{"formula": "w-BN", "sg": "P6_3mc", "case": "at 2.5 GPa", "xc": "PBE", "conduction-band effective mass [m_e]": 0.41}
{"formula": "ordered Mg0.5Zn0.5Te", "sg": "Cm", "xc": "PBEsol", "conduction-band effective mass [m_e]": 0.13}
{"formula": "SrMoSe4", "sg": "I41/a", "xc": "r2SCAN", "conduction-band effective mass [m_e]": 0.80}
{"formula": "wurtzite AlN", "sg": "P63mc", "case": "at 1.5 GPa", "xc": "mBJ", "conduction-band effective mass [m_e]": 0.34}
{"formula": "B3 BeTe", "xc": "PBEsol", "conduction-band effective mass [m_e]": 0.34}
{"formula": "ilmenite-type MgGeO3", "xc": "GLLB-SC", "conduction-band effective mass [m_e]": 0.41}
{"formula": "NaH", "sg": "Fm-3m", "xc": "revTPSS", "conduction-band effective mass [m_e]": 0.48}
{"formula": "NaNCO", "sg": "R3m", "xc": "r2SCAN", "conduction-band effective mass [m_e]": 0.63}
{"formula": "CaMg2Sb2", "sg": "P-3m1", "case": "-0.5% biaxial strain in the (0001) plane", "xc": "LDA", "conduction-band effective mass [m_e]": 0.27}
{"formula": "BeLiSb", "sg": "P6_3mc", "xc": "r2SCAN", "conduction-band effective mass [m_e]": 0.36}
{"formula": "fluorite CdF2", "case": "+0.8% (001) biaxial strain", "xc": "r2SCAN", "conduction-band effective mass [m_e]": 0.40, "lab value": "unstrained CdF2 (Fm-3m): electron mass = 0.4 m_e"}
{"formula": "AlSb", "sg": "F-43m", "xc": "PBEsol", "conduction-band effective mass [m_e]": 0.33, "lab value": "electron mass = 0.39 m_e (zincblende)"}
{"formula": "GaP", "case": "+0.8% (001) biaxial strain", "xc": "PBEsol", "conduction-band effective mass [m_e]": 0.31, "lab value": "unstrained GaP (zincblende, F-43m): electron mass = 0.35 m_e (X minimum)"}
{"formula": "NiTiGe half-Heusler", "case": "at 3 GPa", "xc": "AM05", "conduction-band effective mass [m_e]": 0.90}
{"formula": "tetragonal BaO2", "sg": "I4/mmm", "xc": "PBE+D3(BJ)", "conduction-band effective mass [m_e]": 0.55}
{"formula": "AlGaO3", "sg": "R3m", "xc": "PBE+D3(BJ)", "conduction-band effective mass [m_e]": 0.31}
{"formula": "ordered In0.5Al0.5N", "sg": "R-3m", "case": "+3.38% shear, axes [1-100] and [0001]", "xc": "SCAN", "remark": "doubtful", "conduction-band effective mass [m_e]": 0.34}
{"formula": "ordered ZnTe0.75Se0.25", "sg": "P-43m", "xc": "LDA", "conduction-band effective mass [m_e]": 0.09}
{"formula": "GaAlP2", "sg": "P-4m2", "case": "+2.4% biaxial strain in the (110) plane", "xc": "r2SCAN", "conduction-band effective mass [m_e]": 0.34}
{"formula": "CdBeSSe", "sg": "P3m1", "case": "(0001) in-plane biaxial strain of -2.25%, no out-of-plane cell relaxation", "xc": "optB86b-vdW", "conduction-band effective mass [m_e]": 0.15}
{"formula": "KMgH3", "sg": "Pm-3m", "case": "-1.5% uniaxial strain along [111]", "xc": "PBE", "conduction-band effective mass [m_e]": 0.36}
{"formula": "ordered InSe0.5S0.5", "sg": "C2/c", "xc": "r2SCAN+rVV10", "conduction-band effective mass [m_e]": 0.32}
{"formula": "rhombohedral KNbO3", "sg": "R3m", "case": "-1.5% biaxial strain in the (0001) plane", "xc": "LAK", "conduction-band effective mass [m_e]": 0.99}
{"formula": "Al2InAs3", "sg": "P3m1", "xc": "PBEsol", "conduction-band effective mass [m_e]": 0.06}
{"formula": "Mn2BaN2", "sg": "I4/mmm", "xc": "r2SCAN", "conduction-band effective mass [m_e]": 0.49}
{"formula": "Ca2AsBr", "sg": "R-3m", "xc": "WC", "conduction-band effective mass [m_e]": 0.43}
{"formula": "InSc2N3", "sg": "P-3m1", "xc": "PBE", "conduction-band effective mass [m_e]": 0.52}
{"formula": "ZnBeS2", "sg": "P-4m2", "xc": "PW91", "conduction-band effective mass [m_e]": 0.41}
{"formula": "AlTcSi", "sg": "P4/nmm", "xc": "r2SCAN+rVV10", "conduction-band effective mass [m_e]": 0.62}
{"formula": "CaCN2", "sg": "R-3m", "xc": "PBE", "conduction-band effective mass [m_e]": 0.62}
{"formula": "CuAu-ordered In0.5Ga0.5P", "case": "(001) in-plane biaxial strain of +2%, no out-of-plane cell relaxation", "xc": "PBEsol", "conduction-band effective mass [m_e]": 0.06, "lab value": "In0.5Ga0.5P (alloy, F-43m): electron mass = 0.092 m_e (film, optically detected cyclotron resonance)"}
{"formula": "wurtzite AlP", "xc": "LDA", "conduction-band effective mass [m_e]": 0.32}